Calculated properties

## Magnéli phase tetravanadium heptoxide
PBE0 results
calculated bandgap energy: 2.9 eV
experiment: band gap = 0.15 eV

## NbRhPt4 [Cmmm]
r²SCAN results
calculated bandgap energy: 0.0 eV

## magnesium telluride [P4/nmm]
HSE06 results
calculated bandgap energy: 2.6 eV
experiment: MgTe (F-43m): band gap = 3.5 eV (quoted in the Experimental column of Table 1)

## Ag2SiS3 [C2/c]
HSE06 results
calculated bandgap energy: 2.0 eV

## K4Cu3MgF12 [Cmmm]
r²SCAN results
calculated bandgap energy: 0.0 eV

## B1 indium arsenide, at 1 GPa
LDA results
calculated bandgap energy: 0.0 eV
experiment: InAs (zincblende, F-43m) at ambient pressure: band gap = 0.35 eV (300 K)

## W2TiMoS8 [P3m1], +1.6% isotropic strain within the (0001) plane
vdW-DF-cx results
calculated bandgap energy: 0.0 eV

## C12H8N2O4S3 [P-1]
r2SCAN+rVV10 results
calculated bandgap energy: 2.1 eV

## sodium antimonite [C2/c]
HSE06 results
calculated bandgap energy: 2.5 eV

## BaPr3Cu4 [P-6m2]
r2SCAN+rVV10 results
remark: 4f levels left out
calculated bandgap energy: 0.0 eV

## sodium dysprosium tungstate [I-4]
HSE06 results
remark: 4f levels left out
calculated bandgap energy: 5.4 eV

## CoNi2InSb [P-6m2]
HSE06 results
calculated bandgap energy: 0.0 eV

## Fe2AlGe [P4/mmm]
PBEsol results
calculated bandgap energy: 0.0 eV

## Fr2NbOF5 [I4mm], under uniaxial strain of -4.5% in the [100] direction, other dimensions fixed
MS1 results
calculated bandgap energy: 4.9 eV

## GdGa0.25Al0.75O3 [Pnma], disordered solid solution
HSE06 results
calculated bandgap energy: 7.1 eV

## Ba3GeO4 [Pmn21]
HSE06 results
calculated bandgap energy: 3.6 eV